First-principles data

B1 ZrN by r2SCAN0 => G_iso 168 GPa, orientation-averaged Young's modulus 421 GPa, isotropic Poisson's ratio 0.251, elastic constant C11 592 GPa, elastic constant C12 127 GPa, elastic constant C13 127 GPa; vs lab value: shear modulus 159 GPa (NaCl type), Young's modulus 510 GPa (fcc), Poisson's ratio 0.26, C11 471 GPa (295 K, neutron scattering), C12 88 GPa (rock salt)
magnesium arsenide MgAs2 in I4_122, (110) surface, top layer half a plane of Mg, then 2 As, from the bulk band edges by r²SCAN => surface EA 3.44 eV
Al(IO3)F2 in P63 by HSE => calculated direct band gap 4.31 eV
magnesium gallium tin nitride MgGa2SnN4 in I-42m by r²SCAN => energy above the convex hull 44 meV atom⁻¹, cohesive energy (E_coh) 4.26 eV per atom, theoretical density 5.59 g/cm3, E_form (SOC) -0.531 eV per atom
Ca2GeSiN4 in I-4, Al on Si's site, in equilibrium with the phases into which the crystal would decompose by r2SCAN with HSE06 band edges => formation energy ΔE_f with the Fermi level at the center of the bandgap 0.47 eV
Y6IrO12 in R-3, (0001) surface, ending in 3 O over 3 O and 3 Y, from the bulk band edges by r²SCAN => surface ionization energy 6.06 eV
intermetallic NiCu2Zn5 in I4/mmm by r²SCAN => Ni 3d orbital occupancy per atom 9.1, occupied Ni 3d band center relative to the Fermi level -1.84 eV, Cu 3d orbital occupancy per atom 9.8, occupied Cu 3d band center relative to the Fermi level -3.46 eV, Zn 3d orbital occupancy per atom 10, occupied Zn 3d band center relative to the Fermi level -7.86 eV
calcium gallium silicide Ca2Ga2Si in C2/m by r²SCAN => single-crystal elastic constant C11 91.6 GPa, single-crystal elastic constant C12 26.5 GPa, single-crystal elastic constant C13 31.2 GPa, single-crystal elastic constant C22 117 GPa, single-crystal elastic constant C23 32.3 GPa, single-crystal elastic constant C33 98.6 GPa